* dilithium tetraborate (I4_1cd): PET-OMATPES (a learned potential that was trained on r2SCAN), at its own relaxed structure and not DFT's volume 8.9 Å³/atom [experiment: volume 8.85 Å³/atom (diffraction)]
* BaB2GeO6 (R-3): TM volume 11.8 Å³/atom
* Bi4Sb4Te9 (R-3m), random solid solution: r2SCAN+rVV10 volume 33.8 Å³/atom
* Ni3Sn4 (C2/m): DFT-r2SCAN volume 17.7 Å³/atom [experiment: volume 17.86 Å³/atom (diffraction)]
* 3R beta-CuCNS (R3m), +1% uniaxial strain along [11-20]: BLYP volume 18.8 Å³/atom [experiment: unstrained CuCNS (Pbca): volume 16.53 Å³/atom (diffraction)]
* Ta4SnAs5 (C2/m): r2SCAN+rVV10 volume 18.7 Å³/atom
* Rb2PdF5 (P4/mmm), -2.4% (100) biaxial strain: r2SCAN+SOC volume 18.6 Å³/atom
* Hf2SnS6 (P-3m1): optB88-vdW volume 22.5 Å³/atom
* Ag4Sn (C2/m), +1.2% (100) biaxial strain: DFT-HSE06 volume 18.7 Å³/atom
* GdBiO3 (P31m): DFT-r2SCAN volume 15.2 Å³/atom
* V2Cr2Al5 (Immm): rVV10 volume 14.1 Å³/atom
* argentous oxide (Ibam): DFT-r2SCAN volume 16.5 Å³/atom [experiment: Ag2O (Pn-3m): volume 17.98 Å³/atom (diffraction)]
* lutetium sesquitelluride (R-3m): DFT-r2SCAN volume 34.2 Å³/atom
* CsRbAu2Se2 (Amm2): DFT-PBEsol volume 33.7 Å³/atom
* Tl3Mn2PuSe6 (C2/m): r2SCAN+rVV10 volume 25.6 Å³/atom
* Cs3WAsSe3 (Pnma): DFT-r2SCAN volume 39.7 Å³/atom
* Ba2PrRuO6 (P4/mmm), +4.5% uniaxial strain along [100]: MACE-MPA-0 (machine-learned potential) volume 16.7 Å³/atom
* Zr1.5Ta0.5Si (I4/mcm), random alloy: DFT-r2SCAN volume 18.4 Å³/atom
* Ti2BC (C2/m): DFT-r2SCAN volume 10.8 Å³/atom
* AgNi2GaF8 (Cmmm): r2SCAN+U volume 12.2 Å³/atom
* GeO2 (I-42d): DFT-r2SCAN volume 16.0 Å³/atom [experiment: GeO2 (P42/mnm): volume 9.20 Å³/atom (diffraction)]
* GaScIn2N4 (Cmmm): revPBE0 volume 11.6 Å³/atom
* 3R-silver gallate, -1% strain applied along the [0001] axis: DFT-r2SCAN volume 12.0 Å³/atom [experiment: unstrained AgGaO2 (Pna21): volume 13.59 Å³/atom (293 K, diffraction)]
* Sr3SiCl2 (Immm): r2SCAN+rVV10 volume 30.6 Å³/atom